formula & symmetry & system & theory & remark & result & observed \\
\hline
indium-germanium-selenium glass (5 at.% In, 21 at.% Ge and 74 at.% Se) & - & - & r²SCAN+rVV10 & a learned potential made the glass & volumetric mass density 4.308 g/cm³; Young's modulus 15.776 GPa; CN_avg 2.560; mean bond length 2.414 Å; ΔE_form -0.179 eV per atom & - \\
CaTi2O4-type magnesium chromite & - & - & r²SCAN & - & Curie-Weiss temperature θ_CW -341 K & MgCr2O4 (Fd-3m): Curie-Weiss temperature -350 K \\
tetragonal ZnHgMg2S4 & I-42m & substitutional N impurity at the S site, in the growth that favours it most & r²SCAN with HSE06 band edges & - & defect formation energy of the +3 charge state for E_F at the valence band edge 3.04 eV; defect formation energy of the +2 charge state for E_F at the valence band edge 2.79 eV; defect formation energy of the +1 charge state for E_F at the valence band edge 3.15 eV; defect formation energy of the -1 charge state for E_F at the valence band edge 5.02 eV & - \\
trigonal MnBi2Ba3O9 & P-3m1 & - & r²SCAN+U & - & bulk modulus B 129 GPa & - \\
monoclinic HoNaP2O7 & P21/c & - & r²SCAN & - & conduction-band density-of-states effective mass 0.53 m_0; conduction band effective density of states N_c at room temperature 9.7e+18 per cm³; splitting between the lowest and second-lowest conduction bands 0.74 eV; hole mass 11 m_0; m_h* (DOS) 12 m_0; valence-band effective DOS at room temperature 1.1e+21 per cm³ & - \\
RhTeCl & C2/m & - & r²SCAN+rVV10 & - & root mean square displacement (RMSD) of Rh along the crystallographic a axis at 298 K 0.105 Å; Rh rms displacement from equilibrium along b, ⟨u_b²⟩^(1/2), at 298 K 0.080 Å; rms displacement of Rh along c at 298 K 0.077 Å; root mean square displacement (RMSD) of Te along the crystallographic a axis at 298 K 0.100 Å; Te rms displacement from equilibrium along b, ⟨u_b²⟩^(1/2), at 298 K 0.085 Å; rms displacement of Te along c at 298 K 0.088 Å & - \\
cubic BAs & F-43m & +1% biaxial strain in the (110) plane & r²SCAN & - & atomic volume 13.9 Å^3/atom & unstrained BAs (F-43m): volume 13.63 Å³/atom (diffraction) \\
HfPt3 & Pm-3m & on the lattice of VPt3 & BEEF-vdW & - & lowest q = 0 optical phonon frequency ν_opt (minus sign if imaginary) 133.7 cm⁻¹ & - \\
Hf2Si/Si (001) Schottky junction & - & - & r²SCAN & - & interfacial energy 1.19 J/m² & - \\
monoclinic Cu3NiAm4 & Pm & - & r²SCAN & - & ħω_p 2.95 eV; square root of the mean-square Fermi velocity 3.12 ×10⁵ m/s; electrical resistivity times electron MFP 20.6 ×10⁻¹⁶ Ω m²; ω_p,min 2.64 eV; maximum plasma energy ħω_p 3.25 eV; ρ × λ (best axis) 17.3 ×10⁻¹⁶ Ω m² & - \\
tetragonal RuNdGe & P4/nmm & - & r²SCAN & - & bulk modulus B 88 GPa & - \\
tetragonal HgAg2GeS4 & I-42m & S monovacancy, in the growth that favours it most & r²SCAN with HSE06 band edges & - & defect formation energy of the +2 charge state for E_F at the valence band edge 0.14 eV; defect formation energy of the +1 charge state for E_F at the valence band edge 1.13 eV; defect formation energy of the 0 charge state for E_F at the valence band edge 1.32 eV & - \\
orthorhombic IrMgP & Pnma & (100) slab, 6.4 Å film & MGGAC & - & work function 4.48 eV & - \\
In(IO3)3 & P63 & - & r²SCAN & - & c_V(298 K) 0.390 J g⁻¹ K⁻¹ & - \\
Cu8Au2Ge & - & (100) film, about 13 Å thick (on the ordered crystal's own axes), with Pt for the outermost Au & HSE & - & calculated energy gap 0.00 eV & - \\
cubic Sc4C3 & I-43d & at 300 K & r²SCAN & - & third-order anharmonic force in classically sampled thermal configurations as a percent of the harmonic force 13; four-phonon percentage of the total scattering rate of heat-carrying phonons 12; tunnelling contribution as a percentage of thermal conductivity 7 & - \\
KTaCl2F4 & P42/mcm & - & r²SCAN & - & average Bader charge of K 0.91 e; average Bader charge of Ta 3.10 e; average Bader charge of Cl -0.62 e; average Bader charge of F -0.69 e & - \\
orthorhombic ZnCdS2 & Pmc21 & substitutional Li impurity at the Cd site & r²SCAN with HSE06 band edges & - & (+/0) level relative to the valence band maximum 0.07 eV; (+/0) level's depth below the conduction band minimum 2.55 eV; (0/−) level relative to the valence band maximum 0.25 eV; (0/−) level's depth below the conduction band minimum 2.37 eV & - \\
monoclinic ZnAuSr2N & P21/m & - & r²SCAN & - & elastic stiffness C44 25.5 GPa; elastic stiffness C55 20.6 GPa; elastic stiffness C66 23.8 GPa; elastic stiffness C15 -2.7 GPa; elastic stiffness C25 -1.2 GPa; elastic stiffness C35 6.4 GPa & - \\
orthorhombic RhCo5W2 & Amm2 & - & r²SCAN & - & shear modulus of elasticity 131 GPa; Young's modulus 334 GPa; Poisson's ratio (μ) 0.28; ρ_calc 13.2 g/cm³; bulk modulus 251 GPa; universal anisotropy index (5G_V/G_R + K_V/K_R − 6) 0.16 & - \\
rhombohedral BiCsCl6 & R-3m & - & WC & - & atomic volume 33.6 Å^3/atom & - \\
trigonal La2SrSe3 & P-3m1 & - & r²SCAN+rVV10 & - & hyperbolic spectral bandwidth Δ(ħω) 0.51 eV; mean imaginary part of the interband dielectric function from 800 to 2500 nm 11 & - \\
hexagonal SnZnHf4C2 & P-6m2 & - & r²SCAN & - & interband part of Im ε(ω) at a photon energy of 0.5 eV 49; interband part of Im ε(ω) at a photon energy of 0.75 eV 33; interband part of Im ε(ω) at a photon energy of 1 eV 35; interband part of Im ε(ω) at a photon energy of 1.25 eV 34; interband part of Im ε(ω) at a photon energy of 1.5 eV 21; interband part of Im ε(ω) at a photon energy of 2 eV 21 & - \\
monoclinic (NH4)2Mn3(P2O7)2·2H2O & P21/c & - & r²SCAN+U+rVV10 & - & T_Curie 2.6 K; magnetic ordering temperature in the mean-field approximation 13 K; Curie-Weiss temperature θ_CW -14 K; energy span of the magnon dispersion 1.6 meV & - \\